DFT results

We ran SCAN on rhombohedral BeCd₃S₂Te₂ in R3m and found that its hole effective mass m_h* harmonically averaged over directions is 0.281 m_e.
When tetragonal BaCa₃Sb₂O in I4mm is calculated with DFT (PBEsol), the hole effective mass m_h* harmonically averaged over directions is 0.208 m_e, the Voigt–Reuss–Hill shear modulus is 26.15 GPa, the Hill-averaged Young's modulus is 64.72 GPa, the elastic modulus C11 is 91.65 GPa, the elastic modulus C12 is 30.31 GPa and the elastic modulus C13 is 24.70 GPa.
When monoclinic KFeSe₂ in C2/c (+0.75% isotropic strain within the (001) plane) is calculated with DFT (r2SCAN), the hole effective mass m_h* harmonically averaged over directions is 1.061 m_e, the maximum local spin moment is 3.379 μB, the elastic strain energy is 0.255 meV per atom and the average in-plane stress (tensile positive) is 0.265 GPa. As measured, unstrained KFeSe2 (C2/c) has an ordered moment of 3 μB (powder, for Fe, neutron diffraction).
We ran r2SCAN+rVV10 on tetragonal PtZnSi₄N₄ in P4₂/mcm (remark: doubtful) and found that its hole effective mass m_h* harmonically averaged over directions is 2.670 m_e.
When orthorhombic KRb₃Br₄F₄ in Amm2 is calculated with r2SCAN+D3(BJ)-ATM, the hole effective mass m_h* harmonically averaged over directions is 2.056 m_e.
We ran DFT (LDA) on rhombohedral Cs₅CuSb₂ in R3̄m and found that its hole effective mass m_h* harmonically averaged over directions is 0.775 m_e.
We ran PBEsol+U on rhombohedral CdMg₃Se₃Te in R3m and found that its hole effective mass m_h* harmonically averaged over directions is 0.398 m_e.
We ran DFT (r2SCAN) on orthorhombic Cs₂Tl₂NiPdSe₄ in Pmn2₁ ((2+2) SL) (remark: doubtful) and found that its hole effective mass m_h* harmonically averaged over directions is 1.788 m_e.
We ran DFT (PBEsol) on SrLa2SnO6 in P21/c (remark: doubtful) and found that its hole effective mass m_h* harmonically averaged over directions is 1.756 m_e.
When tetragonal BaAu₂O₂ in I4₁/amd is calculated with DFT (r2SCAN), the hole effective mass m_h* harmonically averaged over directions is 0.472 m_e.
We ran r2SCAN+rVV10+SOC on monoclinic Ga₂Te₂ClBr in Cm (fixed Al₂Te₂ClBr cell) and found that its hole effective mass m_h* harmonically averaged over directions is 0.438 m_e.
We ran DFT (PBEsol) on Sc4In3N7 in R-3m and found that its hole effective mass m_h* harmonically averaged over directions is 0.404 m_e, its Voigt–Reuss–Hill shear modulus is 129.6 GPa, its Hill-averaged Young's modulus is 319.3 GPa, its elastic modulus C11 is 390.4 GPa and its elastic modulus C12 is 110.2 GPa.
When rhombohedral TlAgMnSnCl₆ in R3 is calculated with DFT (r2SCAN), the hole effective mass m_h* harmonically averaged over directions is 0.870 m_e, the maximum local spin moment is 4.509 μB and the median energy of optical excitations is 6.849 eV.
When K3AlF6 in I4/mmm is calculated with DFT (PBEsol) (remark: doubtful), the hole effective mass m_h* harmonically averaged over directions is 6.064 m_e.
We ran DFT (r2SCAN) on trigonal GaGeO₃ in P3̄1m and found that its hole effective mass m_h* harmonically averaged over directions is 0.531 m_e.
We ran SCAN on Sr3In3Ge2TaO14 in P321 (remark: doubtful) and found that its hole effective mass m_h* harmonically averaged over directions is 4.407 m_e.